[r²SCAN] Rb2LiPS4 (C2/c, #15): calculated bandgap = 3.3 eV
[HSE06@PBE] gallium orthoborate (R-3c, #167), in the unit cell of LuBO3: calculated bandgap = 2.8 eV
[G0W0 with spin-orbit coupling] Cs2P2S6 (Immm): calculated bandgap = 4.0 eV
[HSE06] PtAc6I10 (P-1): calculated bandgap = 0.6 eV
[LDA] wurtzite SiGe (P6_3mc, #186): calculated bandgap = 0.4 eV; vs lab value: Si0.5Ge0.5 (alloy, amorphous): optical gap 1.45 eV (film, hydrogenated a-Si,Ge:H, about 50 at.% Ge, glow discharge, Tauc plot)
[HSE06] ZrRhBi (F-43m, #216): calculated bandgap = 1.4 eV
[HSE06] TiV2CN2 (P-6m2, #187): calculated bandgap = 0.0 eV
[r2SCAN+U] LiMo2F7 (C2/m, #12): calculated bandgap = 4.0 eV
[B3LYP] ScCuS2 (P3m1, #156), uniaxial [0001] strain of -0.8%: calculated bandgap = 2.1 eV; vs lab value: unstrained ScCuS2 (P3m1): band gap 1.8 eV (optical absorption)
[HSE06] CaSm2BeO5 (Pmc2_1, #26) (remark: 4f levels left out): calculated bandgap = 5.7 eV
[HSE06] Sr2Mg2ON2 (R-3m, #166): calculated bandgap = 3.2 eV
[an optimally tuned hybrid with spin-orbit coupling] Rb2Sn2O3 (R-3m): calculated bandgap = 2.3 eV